{"formula": "AlB2-type YB2", "sg": "P6/mmm, No. 191", "xc": "LDA (VWN)", "density of states within about 0.2 eV of the Fermi level [states/eV per atom]": 0.327, "mean Fermi velocity [10⁵ m/s]": 6.044}
{"formula": "cubic YPd2Pb", "sg": "Fm-3m, No. 225", "case": "on the lattice of YPd2Sn", "xc": "GGA-PBEsol", "density of states within about 0.2 eV of the Fermi level [states/eV per atom]": 0.492, "mean Fermi velocity [10⁵ m/s]": 5.477}
{"formula": "tetragonal VRuN", "sg": "P4/nmm, No. 129", "xc": "DFT-LDA", "density of states within about 0.2 eV of the Fermi level [states/eV per atom]": 0.747}
{"formula": "C49 TiSi2", "xc": "GGA-PBEsol", "density of states within about 0.2 eV of the Fermi level [states/eV per atom]": 0.263, "shear modulus (Hill average) [GPa]": 116.6, "Young's modulus (Hill average) [GPa]": 274.2, "Poisson's ratio (Hill average)": 0.176, "longitudinal speed of sound in a polycrystal [km/s]": 8.463, "transverse speed of sound in a polycrystal [km/s]": 5.308, "expt.": "TiSi2 (C49, Cmcm): Young's modulus 142 GPa (film, wafer curvature); TiSi2 (Cmcm): Poisson's ratio 0.27 (film, substrate curvature and X-ray diffraction); TiSi2 (Fddd): shear modulus 115 GPa, longitudinal speed of sound 8.629 km/s (single crystal, Hill average of Nakamura's measured single-crystal elastic constants), transverse speed of sound 5.345 km/s (single crystal, Hill average of Nakamura's measured single-crystal elastic constants)"}